Computed values

r2SCAN gives hexagonal BaRhCu [P$\bar{6}$m2] a mean atomic volume of 24 Å³/atom. r2SCAN with spin–orbit coupling gives stannite-type Cu$_{2}$ZnSnSe$_{4}$ (remark: The undoped crystal's own electrons and holes change the coefficient by 10 μV/K or more up to 10¹⁹ per cm³ at 300 K, up to 10²⁰ at 600 K and up to 10²⁰ at 900 K, and the second set's often at heavier doping and lower temperature too. Those values, of which some even have their sign reversed, hang on the gap, and on giving electrons and holes the same relaxation time. r2SCAN usually makes a gap too narrow. HSE06 gives these bands a gap of 0.57 eV) a ratio of a-axis electrical conductivity to relaxation time at 300 K without doping of 0.62 ×10¹⁸ per Ω m s, a ratio of a-axis electrical conductivity to relaxation time at 600 K without doping of 2.0 ×10¹⁸ per Ω m s, a ratio of a-axis electrical conductivity to relaxation time at 900 K without doping of 4.6 ×10¹⁸ per Ω m s, a c-axis electrical conductivity per relaxation time σ/τ of the undoped material at 300 K of 0.51 ×10¹⁸ per Ω m s, a c-axis electrical conductivity per relaxation time σ/τ of the undoped material at 600 K of 1.7 ×10¹⁸ per Ω m s and a c-axis electrical conductivity per relaxation time σ/τ of the undoped material at 900 K of 3.6 ×10¹⁸ per Ω m s. r2SCAN gives stillwellite-type BaBAsO$_{5}$ a vib. free energy (50 K) of 85 meV atom⁻¹, a vib. free energy (100 K) of 83 meV atom⁻¹, a vib. free energy (200 K) of 73 meV atom⁻¹, a vib. free energy (298 K) of 57 meV atom⁻¹, a vib. free energy (600 K) of -26 meV atom⁻¹ and a vib. free energy (1000 K) of -187 meV atom⁻¹. r2SCAN+U shifted to the HSE06 gap gives monoclinic K$_{3}$Co$_{2}$O$_{4}$ [C2/c] an index of refraction for b-polarized light (589 nm) of 1.81, a refractive index for 589 nm light polarised at an angle of 6° to the a-axis of 1.93 and a 589 nm index of refraction with vibration direction nearly normal to (001) of 2.22. HSE06 predicts that tetragonal Rb$_{3}$Pd$_{2}$F$_{7}$ [I4/mmm] has a calculated minimum vertical gap between the valence and conduction bands of 3.96 eV. r2SCAN+rVV10 gives SiAsTe glass (atomic ratio Si:As:Te = 10:15:75) (remark: a learned potential made the glass; this method failed its lab check; its conductivities tend to be low) an Allen–Feldman (AF) thermal conductivity at T = 300 K of 0.121 W/m-K and a D$_{th}$ at 300 K of 0.107 mm²/s. r2SCAN predicts that trigonal K$_{3}$RuO$_{5}$ [P3$_{1}$21] has a saturation magnetization of 0.025 T. LDA gives CSe2 [Pa-3] (at 6 GPa) a hole conductivity effective mass (directional harmonic mean) of 0.637 m_0. r2SCAN predicts that monoclinic YNiZn$_{11}$ [C2/m] has an imaginary part of the interband dielectric function at 0.5 eV of 104, an imaginary part of the interband dielectric function at 0.75 eV of 55, an imaginary part of the interband dielectric function at 1 eV of 39, an imaginary part of the interband dielectric function at 1.25 eV of 30, an imaginary part of the interband dielectric function at 1.5 eV of 22 and an imaginary part of the interband dielectric function at 2 eV of 21. PBEsol predicts that W ([110] axis strained uniaxially by +1.5%) has a mean atomic volume of 16 Å³/atom. Measurements on unstrained W (Im-3m) find a volume of 15.85 Å³/atom (diffraction). r2SCAN predicts that the Ge$_{\mathrm{Zr}}$–Ga$_{\mathrm{Zr}}$ complex in m-ZrO$_{2}$ (remark: a level of Ga_Zr–Ge_Zr may be missing) has a (-/0) CTL above the VBM of 0.31 eV and a (3-/-) CTL above the VBM of 3.19 eV. r2SCAN predicts that hexagonal KBa$_{3}$N [P6$_{3}$/mmc] has a r²SCAN adhesion energy per unit area on magnesium (0001) of 0.65 J/m².